Laboratory data

SrH18O10 (P4/ncc, 116 atoms per cell, 200 K, diffraction) by measurement -> volume of the unit cell 936.6 Å³, or 8.07 Å³ per atom
Pd (fcc, Fm-3m, 4 atoms per cell) by measurement -> volume of the unit cell 58.77 Å³, or 14.69 Å³ per atom
RbSb3Se5 (P21/c, Z = 4, diffraction) by measurement -> volume of the unit cell 1066 Å³, or 29.61 Å³ per atom
AgCl (chlorargyrite, Fm-3m, Z = 4) by measurement -> volume of the unit cell 170.9 Å³, or 21.36 Å³ per atom
BiPbClO2 (Cmcm, Z = 4, diffraction) by measurement -> volume of the unit cell 389.8 Å³, or 19.49 Å³ per atom
RbPO2F2 (Pnma, 24 atoms per cell, X-ray diffraction) by measurement -> volume of the unit cell 409.5 Å³, or 17.06 Å³ per atom
Ag2O (cubic, Pn-3m, 6 atoms per cell) by measurement -> volume of the unit cell 106.2 Å³, or 17.70 Å³ per atom
Ba3N (P63/mcm, 8 atoms per cell, 293 K) by measurement -> volume of the unit cell 356.6 Å³, or 44.57 Å³ per atom